Simulation summary

LaEuTe2 (R-3m, #166) was studied in DFT-HSE06, where its calculated band gap equals 0.00 eV.
Within LC-ωPBE, ordered Mg0.5Cd0.25Zn0.25Se (I-42m, #121) is found to have a calculated band gap of 7.36 eV.
Hf2Sn3S4Se6 (P3m1, #156) was studied in evGW0@r2SCAN, where its calculated band gap equals 1.31 eV.
Within DFT-HSE06, a randomly mixed alloy of Pb0.733Sc0.267S (Fm-3m, #225) (remark: The cell didn't keep the structure that is given, since its atoms moved up to 1.2 Å from their sites and it was strained by 10%, so its values are those of a distorted form) is found to have a calculated band gap of 0.74 eV.
LiGaSeS (Cc, #9) was studied in DFT-HSE06, where its calculated band gap equals 3.62 eV.
Within DFT-HSE06, Pb4Y3BiO14 (R-3m, #166) is found to have a calculated band gap of 2.47 eV.
Within DFT-r2SCAN, DyCu5Ga7 (Imm2, #44) (remark: 4f levels left out) is found to have a calculated band gap of 0.00 eV.
γ-manganese dioxide (C2/m, #12) was studied in GW (G₀W₀@r2SCAN), where its calculated band gap equals 1.51 eV. Experimentally, MnO2 (phase not stated) has a band gap of 0.25 eV.
Within DFT-r2SCAN, ThNi2 (Cmmm, #65) (no spin) is found to have a calculated band gap of 0.00 eV.
Within DFT-HSE06, BiMnSn2Se5 (Cmc21, #36) is found to have a calculated band gap of 0.00 eV.
Within DFT (LDA), K2PtTe2 (Immm) is found to have a calculated band gap of 0.65 eV.
Within DFT-HSE06, LiTlIrF6 (C2/c) is found to have a calculated band gap of 2.07 eV.
Sr2Cr3As2O2 (I-4m2, #119) was studied in LDA+U, where its calculated band gap equals 0.00 eV.
PuZrB4 (P6/mmm, #191) was studied in DFT-r2SCAN, where its calculated band gap equals 0.00 eV.
Zn4OF6 (P63mc) was studied in DFT-HSE06, where its calculated band gap equals 4.43 eV.
Zr(HPO4)2 (I41cd) was studied in DFT-HSE06, where its calculated band gap equals 6.42 eV.
WSn3S6Te2 (P3m1) was studied in DFT-HSE06, where its calculated band gap equals 0.00 eV.
Within DFT-HSE06, InVSbF6 (P3, #143) is found to have a calculated band gap of 2.69 eV.
Within DFT-r2SCAN, Tl2BaO4 (Fd-3m) is found to have a calculated band gap of 1.07 eV.
hafnium pentatelluride (Cmcm, #63) (-1.5% uniaxial strain along [001]) was studied in B1WC, where its calculated band gap equals 0.29 eV. When unstrained HfTe5 (Cmcm) is measured, the band gap is 0.03 eV (single crystal, Arrhenius fit of resistivity).
Within AM05, CsTlTe (P3m1, #156) is found to have a calculated band gap of 1.62 eV.
YAl6 (P4/nbm, #125) was studied in DFT-r2SCAN, where its calculated band gap equals 0.00 eV.
Within optB86b-vdW, BaAu3Ga (I4mm) (on the lattice of BaAu3Si) is found to have a calculated band gap of 0.00 eV.
Within DFT-HSE06, a randomly mixed alloy of Zr0.952Mo0.048S2 (P-3m1, #164) is found to have a calculated band gap of 1.13 eV.
Within DFT-HSE06, Ti3Br7Cl (Cm, #8) is found to have a calculated band gap of 1.08 eV.
Hf4ZrTiN2 (Cmmm) (2 + 2 superlattice) was studied in HISS, where its calculated band gap equals 0.00 eV.
Mg2PtO4 (Cm) was studied in DFT-r2SCAN, where its calculated band gap equals 1.40 eV.
Within DFT-r2SCAN, NbMo3 (Fm-3m, #225) is found to have a calculated band gap of 0.00 eV.
Within DFT-HSE06, Mg2Cd2CoCu3 (P4mm) (1 + 1 superlattice) is found to have a calculated band gap of 0.00 eV.
K2SnAs2O6 (P-3m1, #164) was studied in DFT-HSE06, where its calculated band gap equals 4.18 eV.
Within DFT-HSE06, BaMg2P2 (P-3m1) is found to have a calculated band gap of 1.78 eV.
K2TlVSe4 (I-42m, #121) (+2% uniaxial strain along [001], other dimensions held) was studied in WC, where its calculated band gap equals 1.20 eV.